Calculated properties

## zinc-blende SiSn
PBEsol results
volume: 26.9 Å³/atom

## Rb3Au3Zn4 (P-3m1, #164)
r²SCAN results
volume: 29.6 Å³/atom

## Ba2LaNbO6 (I4/m, #87), uniaxial strain ∥ [100]: +1.6%
r²SCAN+rVV10 results
volume: 16.1 Å³/atom
experiment: unstrained Ba2LaNbO6 (C2/m): volume = 15.61 Å³/atom (300 K, diffraction)

## YAu (Cmcm, #63)
SCAN+rVV10 results
volume: 23.2 Å³/atom
experiment: YAu (Pm-3m): volume = 22.54 Å³/atom (diffraction)

## ScLaCuGa (F-43m, #216)
r²SCAN results
volume: 22.1 Å³/atom

## La2MgNi2 (Immm, #71)
r²SCAN results
volume: 22.3 Å³/atom

## LaLu3S4F4 (Imm2)
r²SCAN-L results
volume: 16.8 Å³/atom

## YLaAgCu (F-43m)
r²SCAN results
volume: 24.4 Å³/atom

## Zr3C2Sb (P63/mmc)
r²SCAN results
volume: 16.3 Å³/atom

## Mg8Hg8Zn16SeS31 (Cm, #8)
r²SCANh results
volume: 21.8 Å³/atom

## C6H18SSi2 (C2/c, #15)
r²SCAN+rVV10 results
volume: 9.8 Å³/atom
experiment: volume = 10.43 Å³/atom (100 K, diffraction)

## Tl2Te (P-3m1, #164), ε_biax = +3% in the (0001) plane
r²SCAN results
volume: 36.8 Å³/atom
experiment: unstrained Tl2Te (C2/c): volume = 32.68 Å³/atom (293 K, diffraction)

## Ag2MnV2Te6 (C2/m, #12)
r²SCAN+rVV10 results
volume: 25.6 Å³/atom

## BiAsTe (C2/m), at 1 GPa
HSE06+D3(BJ) results
volume: 28.7 Å³/atom

## Cs3Rb3AlF8 (R-3m)
r²SCAN results
volume: 24.4 Å³/atom

## La3Al8C8 (P-3m1, #164)
r²SCAN results
volume: 14.4 Å³/atom

## Ag2ZnSiSSe3 (Cm)
r²SCAN results
volume: 23.3 Å³/atom

## Co4AsP3O4 (Cm, #8)
PBEsol results
volume: 10.7 Å³/atom

## Y4Zn2GaAl (R-3m, #166)
r²SCAN results
volume: 22.9 Å³/atom

## CsCe(BO3)(CN2) (P-1, #2)
r²SCAN+rVV10 results
volume: 16.1 Å³/atom

## Ba3OTe2 (P4/nmm)
r²SCAN results
volume: 36.5 Å³/atom

## La2Ag2Zn15 (R-3m)
r²SCAN results
volume: 16.6 Å³/atom

## Na2CdO2 (P2_1/c, #14)
r²SCAN results
volume: 15.2 Å³/atom

## Hg15Se2 (P-3m1, #164)
r²SCAN+rVV10 results
volume: 27.0 Å³/atom